| compound | symmetry | system | theory | remark | result | measured |
|---|---|---|---|---|---|---|
| SnRbCsF₆ | P312, trigonal | - | DFT-PBEsol | doubtful | hole effective mass (harmonic mean over directions) 3.997 m0 | - |
| K2Pu3O8(TeO3)2 | P-1 | - | DFT-r2SCAN | - | valence-band effective DOS at 300 K 3.8e+20 cm^-3; valence-band separation E_v1 − E_v2 within the VBM spin channel 0.18 eV; absolute VBM↑–VBM↓ separation 0.56 eV | - |
| AuCaSi | Imm2, orthorhombic | - | DFT-r2SCAN | - | DOS(E_F) 0.29 per eV per atom | - |
| Mn₃B₇O₁₃F boracite | - | - | r2SCAN+U | - | average Bader charge of Mn 1.59 e; average Bader charge of B 2.44 e; average Bader charge of O -1.61 e; average Bader charge of F -0.85 e | - |
| Pt₆Fe₂V | Fmmm, orthorhombic | - | DFT-r2SCAN | - | electric field gradient (EFG) V_zz at vanadium nuclei -1.58 ×10²¹ V/m²; η of the EFG at V 0.07; abs(C_Q) for V 1.99 MHz; highest V NQR frequency 0.426 MHz; electric field gradient (EFG) V_zz at iron nuclei 0.71 ×10²¹ V/m²; η of the EFG at Fe 0.40 | - |
| Al₂Ca₂O₅ | Ima2, orthorhombic | - | DFT-r2SCAN | - | highest infrared-active longitudinal optical mode frequency 900 cm⁻¹ | - |
| Pd₂Y₃Si₃ | Cmcm, orthorhombic | isolated As impurity | DFT-r2SCAN | it replaces Si | solution enthalpy at the solid solubility limit 0.74 eV; volume change 0.8 Å³ per solute atom | - |
| Ag₂PtCo₃Sc₂ | Fmmm, orthorhombic | - | r2SCAN+rVV10 | - | average DOS within approximately ±0.4 eV of the Fermi level 0.507 states/eV per atom; degree of spin polarisation around E_F -54.42 %; maximum site-projected spin moment 1.498 μ_B | - |
| Lu₄Ba₃O₉ | R3, rhombohedral | uniaxial strain ε = -0.75% along [11̄00] | DFT-r2SCAN | - | volume per atom 16.1 A^3/atom | unstrained Lu4Ba3O9 (R3): volume = 16.24 Å³/atom (diffraction) |
| LaCaN | P3m1, trigonal | - | r2SCAN+rVV10 | - | formation energy from the elements -0.96 eV atom⁻¹ | - |
| CuBiP₂Se₆ | P3̄1c, trigonal | - | r2SCAN+rVV10 | - | electric field gradient (EFG) V_zz at bismuth nuclei 1.41 ×10²¹ V/m²; η of the EFG at Bi 0.00; abs(C_Q) for Bi 14.4 MHz; highest Bi NQR frequency 2.40 MHz; electric field gradient (EFG) V_zz at copper nuclei -0.83 ×10²¹ V/m²; η of the EFG at Cu 0.00 | - |
| YHf2N3 | P-3m1 | - | RPA@r2SCAN | - | formation energy from the elements -1.85 eV atom⁻¹ | - |
| GaPtScSi | C2/m, monoclinic | - | DFT-r2SCAN | - | Sc 3d projected DOS at the Fermi level (states/eV per Sc atom) 0.54; Pt 5d projected DOS at the Fermi level (states/eV per Pt atom) 0.15; Ga 4s projected DOS at the Fermi level (states/eV per Ga atom) 0.032; Ga 4p projected DOS at the Fermi level (states/eV per Ga atom) 0.16; Si 3p projected DOS at the Fermi level (states/eV per Si atom) 0.13 | - |
| c-Zr3N4 | I-43d | +1% biaxial strain in the (110) plane | DFT-r2SCAN | - | lowest optical-branch frequency at the BZ center (negative for an imaginary mode) 119.8 cm⁻¹ | - |
| Ba3IrAu | P21/m | - | DFT-r2SCAN | - | incompressibility K 19.2 GPa | - |
| Co₅₄Zr₂₀Fe₁₉B₇ amorphous alloy | - | - | DFT-r2SCAN | a learned potential made the glass | density 7.853 g/cm3; formation energy E_f -0.037 eV atom⁻¹ | - |
| NiTiP | Pnma, orthorhombic | - | DFT-r2SCAN | - | imaginary part of the dielectric constant due to interband transitions at 3 eV 17; imaginary part of the dielectric constant due to interband transitions at 5 eV 8.3 | - |
| Al₃Ni₂Ir₃Ti₂ | P4mm, tetragonal | - | DFT-HSE06 | - | theoretical band gap E_g 0.00 eV | - |
| KRb₄H₅ | R3̄m, rhombohedral | (112̄0) face, film thickness 8.3 Å | DFT-HSE06 | - | surface electron affinity χ 0.71 eV | - |
| Co₂La₂Ge | C2/c, monoclinic | - | DFT-r2SCAN | - | lanthanum 5d occupation number per atom 2.3; mean energy of the filled lanthanum 5d states measured from the Fermi level -2.19 eV; lanthanum 4f occupation number per atom 0.2; mean energy of the filled lanthanum 4f states measured from the Fermi level -1.43 eV; cobalt 3d occupation number per atom 7.8; mean energy of the filled cobalt 3d states measured from the Fermi level -1.84 eV | - |
| BiGaPt₂Zr₂ | I4̄2d, tetragonal | - | DFT-r2SCAN | signs depend on the cell's orientation | NLO coefficient d14 162 pm/V | - |
| Sr4ZnRe2O12 | R-3m | - | DFT-r2SCAN | - | electron effective mass in the ab plane 1.6 m0; c-axis electron effective mass 3.9 m0 | - |
| IrKS₂ | R3m, rhombohedral | - | DFT-r2SCAN | - | electron effective mass m* 0.44 m0 | - |
| BaTb2Mn2O7 | C2/m | - | r2SCAN+U | - | average Bader charge of Ba 1.56 e; average Bader charge of Tb 2.17 e; average Bader charge of Mn 1.77 e; average Bader charge of O -1.35 e | - |